r²SCAN predicts that Mn2PuSe4 (Cmcm, orthorhombic) has a m(Mn) of 4.20 μB and a m(Pu) of 4.83 μB.
r²SCAN gives Zr4MoPt (F-43m, cubic) an E_form of -0.43 eV/atom.
r2SCANh gives Mg2CdS2Te (Cmc2_1, orthorhombic) (+3% isotropic strain within the (001) plane) a computed band-gap energy of 3.00 eV.
optPBE-vdW predicts that a sheet of MgBrAt (C2/m) (1 layer) has a valence band maximum below the vacuum level of 5.93 eV.
HSE06 gives C13H10O5 (P-1) a computed minimum direct energy gap of 3.85 eV and a computed energy gap including spin-orbit interaction of 3.85 eV.
rev-vdW-DF2 predicts that SiAs2Se4 (P2/m, monoclinic) (non-spin-polarized) has a computed band-gap energy of 0.00 eV.
r²SCAN gives Zr7I6Br8 (R3) a net magnetic moment μ of 0.00 μB/atom.
r2SCAN with HSE06 band edges predicts that Co on Ga's site in Ag2GaBO4 (I-4) (in equilibrium with the phases into which the crystal would decompose) (remark: further charges may be stable) has a defect formation energy of the -1 charge state for EF at the valence band edge of 2.66 eV.
r²SCAN gives YAgSi (P-62m) an average Bader charge of Y of 1.67 e, an average Bader charge of Ag of -0.52 e and an average Bader charge of Si of -1.16 e.
r²SCAN gives ZrSn2 (P6_222, hexagonal) a mean atomic volume of 22.8 Å³/atom.
r2SCAN + SOC predicts that Co5Ni2Ga (Amm2, orthorhombic) has a μ₀M_spin of 1.29 T.
HSE06 predicts that the (100) SrMgO2 surface (Pnma, orthorhombic) (outermost layer Mg (out of SrMg), subsurface a half layer of O, Sr (out of SrMg), O, O, SrMg, 2 O, SrMg and O, from the bulk band edges) has a valence band maximum below the vacuum level of 4.55 eV.
r2SCAN+rVV10 with HSE06 band edges gives the cubic RbH(100)/c-BN(110) heterojunction a valence band step from the substrate to the film of 1.20 eV and a conduction band step from the substrate to the film of -0.69 eV.
r2SCAN+rVV10 gives Nb3Ru (Pm-3n) (+1% uniaxial strain along [111]) a mean atomic volume of 16.9 Å³/atom.
r²SCAN gives TcMnOs6 (P-6m2, hexagonal) a G of 224 GPa and an elastic modulus of 557 GPa.
r²SCAN predicts that Mo2Zn9Ga3 (P-3m1, trigonal) has a worst-axis resistivity scaling figure of merit ρ0 × λ of 20.3 ×10⁻¹⁶ Ω m².
r²SCAN predicts that CoPt4 (R-3m, rhombohedral) (remark: metallic, and in good metals electrons carry most of the heat) has a Pugh's ratio B/G of 3.31, a speed of longitudinal sound waves of 4.31 km s⁻¹, a S-wave velocity VS of 2.00 km s⁻¹, a Debye velocity of 2.25 km s⁻¹, a θD of 275 K and a theoretical minimum κL of 0.77 W/m-K.
r²SCAN predicts that YbNi2Sn (Fm-3m) has an E_form of -0.33 eV/atom.
r2SCAN+rVV10 predicts that Sr6Br5Cl7 (Amm2) has an energy separation between the two highest valence bands of 0.00 eV.
r²SCAN gives CaNi4Zn (P-6m2, hexagonal) a G of 62.6 GPa, an elastic modulus of 161 GPa, a Poisson's ratio (μ) of 0.29, a ρ_calc of 6.79 g/cm³, a modulus of hydrostatic compression of 123 GPa and a universal elastic anisotropy (AU) of 0.10.
r²SCAN gives the (101) Tb2FeGa8 surface (P4/mmm, tetragonal) (outermost layer a half layer of Ga, subsurface Ga and Tb) (remark: 4f moments left out) a local moment on the iron atoms nearest the surface of 2.36 μB.
DD-RSH-CAM with spin-orbit coupling gives BiOF (bismuth oxyfluoride) (P4_2/m, tetragonal) a computed band-gap energy of 5.06 eV. Experimentally, BiOF (P4/nmm) has a band gap of 3.93 eV (powder, diffuse reflectance).
r²SCAN predicts that ordered Ta0.5Nb0.5Cr2 (F-43m, cubic) has a computed band-gap energy of 0.00 eV.
r²SCAN predicts that BeCdSi2P4 (I-4, tetragonal) (at a temperature of 600 K) has a frequency ω at which the normalized cumulative κL reaches 50% of 55 1/cm and a frequency ω at which the normalized cumulative κL reaches 90% of 194 1/cm.
r2SCAN+rVV10 gives MoO2F2 (Cmcm) (remark: without LO-TO splitting) an ω_max(Γ) of 904 1/cm.
r²SCAN gives Ba3Sr4In4 (Immm, orthorhombic) an incompressibility of 20 GPa.
r²SCAN gives Rb3Ge2TaO8 (P-3m1, trigonal) a magnitude of the Ta quadrupole coupling constant of 498 MHz and a highest-frequency Ta NQR line of 107 MHz.
r2SCAN+rVV10 predicts that CaCu (P63/mmc) has an unscreened Drude plasma energy of 4.82 eV, a smallest eigenvalue of the unscreened plasma frequency tensor of 4.72 eV, a localised surface plasmon Q factor (−ε1/ε2) for 633 nm light of 1.7, a solar energy absorption of an opaque layer of 28 % and a VLT (10 nm film) of 58 %.
r²SCAN predicts that Ti5P3O (P6_3/mcm, hexagonal) has a reflectivity (450 nm) of 44 %, a reflectivity (550 nm) of 55 %, a reflectivity (633 nm) of 62 % and a reflectivity (650 nm) of 63 %.
r2SCAN+rVV10 predicts that Ba2MnS3 (Pnma, orthorhombic) (at a temperature of 300 K) has a lattice thermal conductivity κL of 2.5 W/m-K, a lattice thermal conductivity κl in the absence of isotopic disorder of 2.5 W/m-K, a lattice thermal conductivity κL for 100 nm grains of 1.7 W/m-K, a thermal diffusivity of the lattice of 1.7 mm²/s, a constant-volume volumetric heat capacity ρc_v of 1.45 MJ/(m³ K) and a heat-capacity-weighted anharmonic phonon linewidth as a percentage of frequency of 1.5.
r²SCAN predicts that Sc6InS4 (Cmcm) has an elastic stiffness constant C11 of 151 GPa, an elastic stiffness constant C12 of 73.3 GPa, an elastic stiffness constant C13 of 53.6 GPa, an elastic stiffness constant C22 of 134 GPa, an elastic stiffness constant C23 of 66.6 GPa and an elastic stiffness constant C33 of 160 GPa.
LDA+SOC predicts that In4Sb3Bi (P-43m, cubic) (+3% isotropic strain within the (001) plane) has a lowest Γ-point phonon frequency excluding acoustic modes (imaginary reported as negative) of 31.43 1/cm.